DFT results

Formula & Space group & System & measured & Functional & Remark & Result \\
\hline
PMCA CZTS & - & - & - & r²SCAN & - & nearest neighbours (Cu–S) 2.30 Å; nearest neighbours (Zn–S) 2.35 Å; nearest neighbours (Sn–S) 2.44 Å \\
tetragonal At1 Bi3 O4 & P4/mmm & - & - & r²SCAN & - & mean Bader basin volume (Bi) 19.8 Å³; mean Bader basin volume (O) 13.8 Å³; mean Bader basin volume (At) 43.5 Å³ \\
CaYRhGa & Amm2 & - & - & r²SCAN & - & nearest neighbours (Rh–Ga) 2.53 Å; nearest neighbours (Y–Rh) 2.96 Å; nearest neighbours (Ca–Ga) 3.04 Å \\
orthorhombic Li2 Pb1 S1 Se2 & Cmc2$_{1}$ & - & - & HSE & - & lowest optical phonon at the zone centre (negative if imaginary) 41.49 cm⁻¹ \\
trigonal La$_{3}$Ga$_{5}$SiO$_{14}$ (langasite) & P3 & - & La3Ga5SiO14 (langasite, P321): density 5.739 g/cm³ (single crystal) & r²SCAN & - & shear modulus 45.6 GPa; Young's modulus 118 GPa; Poisson ratio 0.29; density 5.73 g/cm³; hydrostatic bulk modulus 93.9 GPa; universal anisotropy index 0.73 \\
La5Pd2Ge2 & Cmce & - & - & r²SCAN & - & electrons per atom (filled shells, La 5d) 2.1; band centre from the Fermi level (filled shells, La 5d) -1.79 eV; electrons per atom (filled shells, La 4f) 0.2; band centre from the Fermi level (filled shells, La 4f) -1.60 eV; electrons per atom (filled shells, Pd 4d) 9.2; band centre from the Fermi level (filled shells, Pd 4d) -3.33 eV \\
monoclinic Hg5 S3 Se2 & Cm & - & - & LDA & doubtful: it includes the strain energy of another functional's geometry & formation energy -0.21 eV per atom \\
tetragonal Ga3 Ru1 & P4$_{2}$/mnm & - & - & r²SCAN & - & bulk modulus 123 GPa \\
tetragonal Bi1 Ge5 Y8 & I$\bar{4}$ & - & - & r²SCAN & - & nearest neighbours (Y–Ge) 2.87 Å; nearest neighbours (Y–Bi) 3.08 Å \\
monoclinic Au1 Ca2 P1 & P2$_{1}$/m & - & - & r²SCAN & - & elastic constant (C44) 45.5 GPa; elastic constant (C55) 29.7 GPa; elastic constant (C66) 38.3 GPa; elastic constant (C15) 11.8 GPa; elastic constant (C25) -2.8 GPa; elastic constant (C35) -8.7 GPa \\
trigonal Ba2 Bi1 Sn6 & P$\bar{3}$m1 & - & - & r²SCAN & - & states at the Fermi level 0.48 per eV per atom \\
triclinic In2 S1 Se3 Zn1 & P1 & - & - & PET-OMat-S (machine-learned potential) & - & volume 27.6 Å³ per atom \\
monoclinic Au1 Ba1 Na1 Se2 & P2/c & - & - & MACE-MPA-0 (machine-learned potential) & - & shear modulus (Hill average) 11.54 GPa; Young's modulus (Hill average) 30.54 GPa; Poisson's ratio (Hill average) 0.323; longitudinal speed of sound in a polycrystal 2.824 km/s; transverse speed of sound in a polycrystal 1.444 km/s; elastic Debye temperature 153.4 K \\
antigorite m = 17 (Mg$_{48}$Si$_{34}$O$_{85}$(OH)$_{62}$) & - & - & - & RPBE, Reuss's bound, as under hydrostatic pressure & - & bulk modulus 34 GPa \\
orthorhombic Ga1 O1 Zr3 (130) & Cmcm & terminated by Ga over Zr & - & r²SCAN & - & outer atoms move out from slab middle (Ga) 0.10 Å \\
Rb2Na2GeS4 & C2/c & - & - & r²SCAN+rVV10 & - & mean Bader charge (Rb) 0.82 e; mean Bader charge (Na) 0.85 e; mean Bader charge (Ge) 1.43 e; mean Bader charge (S) -1.19 e \\
amorphous C53B28Si19 at 2.455 g/cm³ & - & - & - & r²SCAN+rVV10 & a learned potential made the glass & pressure -5.4 GPa \\
triclinic Co1 Mg1 O8 P2 Sr1 & P$\bar{1}$ & - & - & r²SCAN+U shifted to the HSE06 gap & - & refractive index at 589 nm (at 33° from b) 1.67; refractive index at 589 nm (at 34° from c) 1.69; refractive index at 589 nm (at 54° from a) 1.70 \\
rhombohedral Cd6 Hg1 S3 Te4 & R3m & - & - & PET-MAD-S 1.6 (machine-learned potential) & - & formation energy -0.58 eV per atom \\
P6$_{3}$mc AlN(10$\bar{1}$0) deposited on P6$_{3}$22 BaAl$_{2}$O$_{4}$(0001) & - & - & - & r²SCAN+rVV10 with HSE06 band edges & - & valence offset (film less substrate) 1.03 eV; conduction offset (film less substrate) 1.04 eV \\
tetragonal Cu3 Ga4 Ti1 & P4/mmm & - & - & SevenNet-l3i5 (machine-learned potential) & without LO-TO splitting & highest zone-center phonon frequency 221 cm⁻¹ \\
I4$_{1}$/amd TiO$_{2}$(101) covered by C2/m SrBi$_{2}$O$_{4}$(100) & - & - & - & r²SCAN+rVV10 & - & work of separation 0.57 J/m²; shortest distance across 1.87 Å; interface dipole -2.23 eV \\
monoclinic Bi1 O6 Sc1 Sr2 & P2$_{1}$/c & point defect $\mathrm{Y_{Sr}}$, substituted fraction x = 1/8 & - & r²SCAN+rVV10+SOC & doubtful: it includes the strain energy of another functional's geometry & substitution energy -1.19 eV \\
hexagonal Ag2 Ba1 (10$\bar{1}$1) & P6/mmm & - & - & r²SCAN & - & work function 2.76 eV \\
orthorhombic Cu1 In1 S3 Zr1 & Cmcm & - & - & r²SCAN+rVV10 & - & volume 20.6 Å³ per atom \\
monoclinic Ag1 B1 S2 (11$\bar{1}$) & C2/c & terminated by S over Ag & - & r²SCAN+rVV10 & - & outer atoms move out from slab middle (S) -0.02 Å \\
Au2TiAl & P4/mmm & - & - & r²SCAN & - & plasma frequency 5.82 eV; rms Fermi velocity 6.80 ×10⁵ m/s; resistivity times mean free path 10.4 ×10⁻¹⁶ Ω m²; lowest plasma frequency 4.89 eV; highest plasma frequency 6.24 eV; resistivity times mean free path along best axis 9.51 ×10⁻¹⁶ Ω m² \\
CsNaS & P4/nmm & - & volume 30.43 Å³/atom (diffraction) & r²SCAN+rVV10 & - & volume 29.5 Å³ per atom \\
orthorhombic Fe14 Ge1 V1 & Cmmm & - & - & r²SCAN + spin-orbit coupling & - & orbital moments (spins along c, V) -0.025 μB; orbital moments (spins along a, V) -0.026 μB \\
P$\bar{3}$m1 Mg$_{3}$Sb$_{2}$(10$\bar{1}$1) covered by P6$_{3}$/mmc AuSn(10$\bar{1}$1) & - & - & - & r²SCAN+rVV10 & - & shortest distance across 2.65 Å \\
ScCu2 & I4/mmm & - & - & RPBE & - & formation energy -0.26 eV per atom \\
hexagonal Ag1 Cd3 Ga2 Y3 & P$\bar{6}$2m & - & - & r²SCAN & - & states at the Fermi level 0.37 per eV per atom \\